Computed values

| crystal | symmetry | system | functional | remark | result | experiment |
|---|---|---|---|---|---|---|
| YHS | P-6m2 | - | r²SCAN | - | mean sound velocity (Debye average) 4.48 km/s; maximum sound velocity over all directions 6.97 km/s; slowest speed of sound in any crystal direction 3.83 km/s; polycrystalline specific acoustic impedance ρv_L 29.5 MRayl; minimum lattice thermal conductivity at room temperature (Cahill model) 1.12 W/m·K | - |
| kotoite-type Mn₃(BO₃)₂ | - | 600 K | r2SCAN+U | - | cutoff frequency for 50% of the phonon heat transport 73 cm^-1; cutoff frequency for 90% of the phonon heat transport 287 cm^-1 | - |
| BaAuAlGe2 | I4mm | - | LDA | - | E_f -0.56 eV per atom | - |
| TbNiGa | Pnma | - | r²SCAN | - | width of the photon-energy range with hyperbolic dispersion 0.00 eV; avg. Im ε_inter for λ from 800 to 2500 nm 43 | - |
| CuCd2GaTe4 | I-4 | - | HSE06 | without LO-TO splitting | highest-frequency Γ mode without LO–TO splitting 207 cm^-1 | - |
| CdGaAsS | R3m | S on the As site, in the growth limit that most favours this defect | r2SCAN with HSE06 band edges | - | formation energy for EF in the middle of the band gap 0.23 eV | - |
| GaSe (0001) (P6̄m2)/rhombohedral NaNO₃ (0001) heterostructure | - | - | r2SCAN+rVV10 with HSE06 band edges | - | hole barrier from GaSe into NaNO₃ 2.80 eV; electron barrier from NaNO₃ into GaSe -0.552 eV | - |
| MnWO₃(SeO₄) | P2₁/c | - | r2SCAN+U+rVV10 | - | computed bandgap energy 1.34 eV | - |
| Sn2Te | P63/mmc | on the lattice of Pt2Te | PBEsol | - | DOS near EF (about ±0.2 eV) 0.482 states/eV per atom; ħω_p (directional average) 9.526 eV; bare in-plane plasma frequency ωp,ab 8.871 eV; ωp ∥ c 10.72 eV; mean ρ0 × λ over crystal directions 7.081 10⁻¹⁶ Ω m²; basal-plane ρλ 7.852 10⁻¹⁶ Ω m² | - |
| InSe | I4/m | - | r2SCAN+rVV10 | - | E_f -0.61 eV per atom | InSe (phase not stated): formation enthalpy = -28.2 kcal/mol (298 K, combustion calorimetry) |
| EuRhGa | P4/nmm | - | r²SCAN | - | B0 54 GPa | - |
| ZrCu₂Zn₁₀ | Fmmm | - | r²SCAN | - | N(EF) 0.24 per eV per atom | - |
| BaYPd₁₀ | Pmmm | - | r²SCAN | - | C_abs/V of a small sphere in water (400–700 nm) 18 μm²/μm³; C_abs/V of a small sphere in water (700–1350 nm) 4.9 μm²/μm³ | - |
| HfSi | Cmcm | - | r²SCAN | - | volume per atom 16.9 A^3/atom | HfSi (Pnma): volume = 16.97 Å³/atom (diffraction) |
| IrPt2Cu | R-3m | - | r²SCAN | - | Ir 5d partial density of states at the Fermi level per eV per Ir atom 1.45; Pt 5d partial density of states at the Fermi level per eV per Pt atom 1.00; Cu 3d partial density of states at the Fermi level per eV per Cu atom 0.27 | - |
| Fm-3m YB12(100) on Fm-3m MgS(100) | - | - | r2SCAN+rVV10 with HSE06 band edges | this method failed a lab check: a barrier's change between two metals on one substrate | φBn 1.49 eV; φBp 2.35 eV | - |
| Cd₃Zn₂S₃Se₂ | R3m | - | PBEsol | doubtful | ε(0) 10.2 | - |
| cubic Pd (111) grown on tetragonal MgSb₂O₆ (001) | - | - | r2SCAN+rVV10 | this method failed a lab check: work of separation | interfacial work of separation 2.21 J/m^2 | - |
| beta-Ga₂O₃ | - | In atom occupying a Ga lattice site adjacent to a H interstitial defect | PBE0 | - | complex binding energy for (In_Ga–Hᵢ)[+] from In_Ga[0] + Hᵢ[+] (positive = bound) 0.05 eV | - |
| Pb₁₂Ta₉O₂₀F₂₉ | I4/m | - | r2SCAN shifted to the HSE06 gap | - | ordinary refractive index at 589 nm 1.95; c-axis refractive index at 589 nm 2.01 | - |
| Hg₃BeS₄ | I4̄2m | - | r²SCAN | - | mean energy of the longitudinal polar phonons 23 meV | - |
| LaLuO3 | Pnma | +2% uniaxial strain along [100] | r²SCAN | without LO-TO splitting | highest-frequency Γ mode without LO–TO splitting 622 cm^-1 | - |
| YPt3Ga4 | P4/mmm | - | r²SCAN | - | L* 82; CIELAB a* 2; yellowness (b*) 19; C* 19 | - |
| Ba₃ZnB₅O₁₀(PO₄) | Pmn2₁ | - | r²SCAN | - | index of refraction for a-polarized light 1.712; refractive index nb (E ∥ b) 1.697; index of refraction for c-polarized light 1.677 | - |
| La₄IrNSe₂ | P2/m | - | r2SCAN+rVV10 | - | Drude plasma energy ħΩ_p 2.21 eV; Fermi velocity vF (rms) 2.93 ×10⁵ m/s; product of electrical resistivity ρ and carrier mean free path λ 32.6 ×10⁻¹⁶ Ω m²; minimum plasma energy ħω_p 1.90 eV; ħω_p (max) 2.63 eV; ρ0λ along the best axis 25.6 ×10⁻¹⁶ Ω m² | - |
| YCuSe₂ | C2/m | - | r2SCAN+D3(BJ)-ATM | - | hole effective mass (harmonic mean over directions) 0.479 m_0 | - |
| a-Hf₃₃.₉Mg₆.₅O₃₀.₄N₂₉.₂ | - | - | r2SCAN+rVV10 | a learned potential made the glass | mass density 9.33 g/cm³ | - |
| Lu₃Ge₄ | Cmcm | - | r²SCAN | - | (ρλ)_max (worst transport axis) 35.1 ×10⁻¹⁶ Ω m² | - |
| Ba₆Pt₂IBr₃ | C2/m | - | r2SCAN+rVV10 | - | (ρλ)_max (worst transport axis) 370 ×10⁻¹⁶ Ω m² | - |
| Mg3HgSe4 | P-4m2 | temperature: 300 | Boltzmann equation in PET-MAD, on a structure that the potential relaxed and DFT didn't | - | mean lattice thermal conductivity κL at room temperature (BTE, machine learning potential) 2.46 W/m·K; MLIP-BTE lattice thermal conductivity κL in the best-conducting direction at room temperature 3.15 W/m·K; lattice contribution to the thermal conductivity at room temperature, minimized over direction (Boltzmann equation, ML interatomic potential) 1.10 W/m·K; lattice thermal conductivity anisotropy ratio κ_max/κ_min at room temperature (BTE, machine-learned potential) 2.87; isotopically pure mean κL at room temperature (MLIP, BTE) 2.55 W/m·K; mean ratio of phonon linewidth to phonon frequency at room temperature from the Boltzmann equation with MLIP force constants 3.02 % | - |
| LaTaSbO₆ | P312 | - | TM | - | DOS near EF (about ±0.2 eV) 0.446 states/eV per atom | - |
| Bi2Al4O9 | Pbam | (010) surface, ending in Bi (out of BiAl) over 2 O, Al (out of BiAl), O, O, Al2O, O, O, BiAl, 2 O, 2 O, BiAl and O | r²SCAN | - | mean tensile surface stress (τ11 + τ22)/2 1.8 N/m | - |